## Be₂B₂O₅ (space group No. 5)
r2SCAN results
V/N: 6.9 Å³ per atom

## tetragonal BaCoS₂
r2SCAN results
V/N: 23.0 Å³ per atom
experiment: volume = 23.32 Å³/atom (diffraction)

## A15 Mo3Ga (space group Pm-3n)
HSE06+D3 results
V/N: 14.3 Å³ per atom
experiment: volume = 15.11 Å³/atom (300 K, diffraction)

## indium orthovanadate-III
AM05 results
V/N: 13.7 Å³ per atom
experiment: volume = 13.53 Å³/atom (diffraction)

## GeS₄ (space group No. 5)
r2SCAN+rVV10 results
V/N: 24.8 Å³ per atom

## BaPtPb₃ (space group No. 107)
optB88-vdW results
V/N: 32.3 Å³ per atom

## InSH (space group No. 187)
HISS results
V/N: 14.1 Å³ per atom

## VPdIr₂Pt₂ (space group No. 8), (2+2) SL
MACE-MPA-0 (machine-learned potential) results
V/N: 14.7 Å³ per atom

## HfSb (space group P213)
r2SCAN results
V/N: 22.1 Å³ per atom

## dimagnesium silicide (space group No. 194)
PBEsol results
V/N: 19.2 Å³ per atom
experiment: Mg2Si (Fm-3m): volume = 21.34 Å³/atom (diffraction)

## ordered Pd₃Ga₀.₅Al₀.₅ (space group No. 65)
r2SCAN results
V/N: 14.7 Å³ per atom

## ordered Sn₀.₂Ge₀.₈Se (space group No. 12), +0.5% uniaxial strain parallel to [100]
MACE-MPA-0 (machine-learned potential) results
V/N: 23.6 Å³ per atom

## La₃Pt₇B₂ (space group No. 166)
r2SCAN results
V/N: 17.4 Å³ per atom

## Ni₂CuAl₃ (space group No. 123)
r2SCAN results
V/N: 12.1 Å³ per atom

## Ca₂(CN₂)F₂ (space group No. 164)
r2SCAN results
V/N: 14.1 Å³ per atom

## NaLiSnSe₂ (space group No. 12)
r2SCAN+rVV10 results
V/N: 25.5 Å³ per atom